Computed values

Rh2ZrSi [Cmcm]
functional: DFT (r2SCAN)
compression modulus: 211 GPa

Al2 Cu1 Ti1 [I-4m2]
functional: PET-OMat-S (machine-learned potential)
compression modulus: 102 GPa

Al1 Mg1 Y2 [P4/mmm]
functional: PET-OMAD-S (machine-learned potential)
compression modulus: 50 GPa

In1 Rh2 U2 [P4/mbm]
functional: DFT (r2SCAN)
compression modulus: 117 GPa

MgFeAlO4 [Imma]
functional: r²SCAN+U
compression modulus: 196 GPa

Hf1 O12 P3 Ta1 [R3c]
functional: DFT (r2SCAN)
compression modulus: 101 GPa

B7 Cl7 Pr8 [P-1]
functional: DFT (r2SCAN)
compression modulus: 54 GPa

At1 O4 Sc3 [P4/mmm]
functional: PET-MAD-S 1.6 (machine-learned potential)
compression modulus: 83 GPa

Sc3Nb4C3N4 [R-3m]
functional: DFT (PBEsol)
compression modulus: 271 GPa

Ge1 In3 Na2 [Cm]
functional: DFT (r2SCAN)
compression modulus: 34 GPa

La8Co2N [C2/m]
functional: DFT (r2SCAN)
compression modulus: 25 GPa

α-Sr3(PO4)2 [R-3m]
functional: HSE06+D3
compression modulus: 101 GPa
measured: bulk modulus = 89.5 GPa (powder, room-temperature synchrotron XRD in multianvil press to 20 GPa)

alpha-Sr2VO4
functional: r²SCAN+U
compression modulus: 129 GPa
measured: bulk modulus = 135 GPa (powder, Vinet fit)

defect chalcopyrite HgGa2Te4 [I-4]
functional: DFT (r2SCAN)
compression modulus: 31 GPa

clinopyroxene SrMnGe2O6
functional: r²SCAN+U
compression modulus: 102 GPa

Ca3 Pd4 Y1 [P4/mmm]
functional: DFT (r2SCAN)
compression modulus: 65 GPa